Simulation summary

| crystal | space group | system | method | result | measured |
|---|---|---|---|---|---|
| Ac1 B1 In2 Ru2 | P4/mmm | - | r2SCAN with the coupling to phonons | Sommerfeld coefficient γ in r2SCAN 4.33 mJ/(mol K²) | - |
| Ga3 Ni1 Sr1 | Cmcm | - | r2SCAN | density 6.24 g/cm³; energy above competing phases 57 meV/atom; cohesive energy 3.47 eV/atom; states at Fermi level 0.31 per eV per atom | - |
| F4 Fe1 H1 | Imma | - | harmonic phonons (r2SCAN+U, with PBEsol+U's Born charges) | lowest optical phonon at Γ (negative if imaginary) by r2SCAN+U 112 cm⁻¹; highest phonon at Γ without the LO shift by r2SCAN+U 3808 cm⁻¹; lowest phonon among the waves that double the cell (negative if imaginary) by r2SCAN+U 67 cm⁻¹; most imaginary phonon (negative, or 0 if there is none) by r2SCAN+U 0 cm⁻¹; top of the phonon spectrum by r2SCAN+U 3843 cm⁻¹; mean phonon frequency by r2SCAN+U 487 cm⁻¹ | - |
| Ir1 K2 O9 Ta2 | P3̄m1 | - | r2SCAN | net magnetic moment 0.00 μB per atom | - |
| Al2 As1 Ga1 Se3 | Pmm2 | - | r2SCAN+rVV10 | net magnetic moment 0.00 μB per atom | - |
| H2 Na1 O4 Sb1 | P2₁/c | - | r2SCAN+rVV10 | volume 9.8 Å³ per atom | - |
| CaSiN2 | Pbca | - | r2SCAN+rVV10 | formation energy -1.50 eV per atom | - |
| fluorite-type AuGa₂ | - | - | MACE-MPA-0 (machine-learned potential) | volume 19.9 Å³ per atom | volume = 18.57 Å³/atom (diffraction) |
| cubic ReO3 | Pm-3m | +2.4% biaxial strain in the (001) plane | r2SCAN | resistivity times mean free path, ρλ (along c) 13.32 10⁻¹⁶ Ω m²; energy relative to the unstrained cell 31.44 meV/atom; mean in-plane stress, positive in tension 15.01 GPa | - |
| Mn2AlO2(PO4) | C2 | - | r2SCAN+U | largest atomic moment 4.17 μB; magnetisation 0.00 T; lead of parallel spins over the best other order -20.1 meV per magnetic atom | - |
| B1 O6 Ti3 | P6₃/m | - | PBE | volume 10.9 Å³ per atom | - |
| wurtzite BeS | - | - | PBEsol | density 2.407 g/cm³; mean distance to the nearest neighbour 2.093 Å; lattice constant a 3.411 Å; lattice constant c 5.623 Å; mean distance from the S site to its 4 nearest neighbours 2.096 Å | BeS (ZnS type, F-43m): density = 2.36 g/cm³ |
| LiAgNb2O6 | Cc | - | HSE06, on the structure from r2SCAN+rVV10, of the electrons alone, at long wavelengths | refractive index in HSE06 2.293; birefringence in HSE06 0.071 | - |
| F3 K3 P4 | P2/m | - | r2SCAN+rVV10 | density 2.79 g/cm³; cohesive energy 3.67 eV/atom | - |
| O1 Zn1 | - | - | PBE0 | net magnetic moment 0.00 μB per atom | O1 Zn1 (P63mc): saturation moment per atom = 0.0045 μB (298 K, defect-induced, 480 nm sputtered oxygen-tuned film; thicker films diamagnetic, SQUID magnetometry) |
| Br1 I1 Ni1 | R3m | +1% biaxial strain parallel to (0001) | rev-vdW-DF2 | net magnetic moment 0.00 μB per atom | - |